Simulation summary

1. MgSnSi2O6 (R3, rhombohedral), 2D sheet, 3 layers: SevenNet-l3i5+D3(BJ) (machine-learned potential) cleavage energy 0.32 J/m2
2. HfAuGa2 (P4/mmm): r²SCAN interband ε2 (3 eV) 18, interband ε2 (5 eV) 9.7
3. Ti3Cu4 (I4/mmm, tetragonal), +2% biaxial strain in the (001) plane: EAM (force field) energy relative to the unstrained cell 2.463 meV/atom, mean in-plane stress, positive in tension 1.413 GPa
4. Pb4Ga4GeS12 (P-42_1c, tetragonal), +3.6% biaxial strain in the (001) plane: HSE volume 25.8 Å³/atom; vs measured: unstrained Pb4Ga4GeS12 (P-421c): volume = 23.43 Å³/atom (293 K, diffraction)
5. SbSeCl (R-3m, rhombohedral), lead-for-antimony substitution (PbSb), 1 in 8: LDA (remark: doubtful: it includes the strain energy of another functional's geometry) substitution energy 0.11 eV
6. Sr2CdO3 (Imm2), neutral Cd vacancy, 30-atom cell: PBEsol0 calculated widest gap near the Fermi level 2.523 eV, calculated gap between filled and empty levels 1.109 eV, net spin moment of the cell 2 μB, largest spin moment on one atom 0.270 μB
7. fluorite-type cobalt disilicide, iridium-for-silicon substitution (IrSi), 1 in 32: HSE (remark: doubtful) substitution energy 1.13 eV
8. K3Sc2UTe6 (C2/m, monoclinic): HSE calculated least direct gap 1.30 eV
9. gallium monoxide (Immm, orthorhombic): r²SCAN lattice constant a 3.289 Å, lattice constant b 3.954 Å, lattice constant c 8.229 Å
10. CoNi2 (I4/mmm, tetragonal): HSE net moment 1.14 μB/atom
11. Fe8Ir (R-3, rhombohedral): r²SCAN width of the hyperbolic range of photon energy 0.00 eV, chroma C* 5, lightness L* 79, redness a* 1, yellowness b* 5, least plasma energy over polarisations 4.67 eV
12. FePdAl2 (P4/mmm, tetragonal): r2SCAN + SOC magnetic anisotropy constant 0.50 MJ/m³, magnetic anisotropy energy 0.16 meV per magnetic atom